Simulation summary

With DFT (r2SCAN), we obtain for Sr3Pt4In4 [Immm] an energy above hull of 0.0 meV/atom, a cohesive energy of 4.28 eV/atom, a states at Fermi level of 0.43 per eV per atom, an unenhanced Sommerfeld coefficient of 11.1 mJ/(mol K²), a density of 9.59 g/cm³ and a formation energy with spin-orbit coupling of -0.819 eV/atom. Calculations on HfFe6Ga6 [Immm] with DFT (r2SCAN) yield an energy above hull of 0.0 meV/atom, a cohesive energy of 4.20 eV/atom, a states at Fermi level of 0.37 per eV per atom, an unenhanced Sommerfeld coefficient of 11.2 mJ/(mol K²), a density of 8.60 g/cm³ and a formation energy with spin-orbit coupling of -0.246 eV/atom. With DFT (r2SCAN), we obtain for ErFeC2 [Amm2] an energy above hull of 29 meV/atom, a states at Fermi level of 0.40 per eV per atom, an unenhanced Sommerfeld coefficient of 3.76 mJ/(mol K²), a density of 8.59 g/cm³ and a net moment without 4f moments of 0.00 μB per formula unit. With DFT (r2SCAN), we obtain for ZnGa7Al4 [P-1] an energy above hull of 111 meV/atom, a cohesive energy of 2.87 eV/atom, a states at Fermi level of 0.36 per eV per atom, an unenhanced Sommerfeld coefficient of 10.3 mJ/(mol K²) and a density of 5.49 g/cm³. Calculations on BaSr2Al2Sn2 [Immm] with DFT (r2SCAN) yield an energy above hull of 0.0 meV/atom, a cohesive energy of 3.39 eV/atom, a states at Fermi level of 0.30 per eV per atom, an unenhanced Sommerfeld coefficient of 4.90 mJ/(mol K²), a density of 4.31 g/cm³ and a formation energy with spin-orbit coupling of -0.634 eV/atom. Calculations on PtV2Se6 [C2/m] with r²SCAN+rVV10 yield an energy above hull of 27 meV/atom, a cohesive energy of 4.27 eV/atom, a states at Fermi level of 0.34 per eV per atom, an unenhanced Sommerfeld coefficient of 7.29 mJ/(mol K²), a density of 6.84 g/cm³ and a formation energy with spin-orbit coupling of -0.690 eV/atom. Calculations on BaY3Ru [Pmma] with DFT (r2SCAN) yield an energy above hull of 54 meV/atom, a cohesive energy of 4.32 eV/atom, a states at Fermi level of 0.76 per eV per atom, an unenhanced Sommerfeld coefficient of 9.00 mJ/(mol K²) and a density of 4.96 g/cm³. With DFT (r2SCAN), we obtain for ThIr [Cmcm] an energy above hull of 0.0 meV/atom, a cohesive energy of 7.62 eV/atom, a states at Fermi level of 0.59 per eV per atom, an unenhanced Sommerfeld coefficient of 2.76 mJ/(mol K²), a density of 15.02 g/cm³ and a formation energy with spin-orbit coupling of -1.083 eV/atom. In experiments on it, the Sommerfeld coefficient is 4.8 mJ/(mol K²) (from the heat capacity).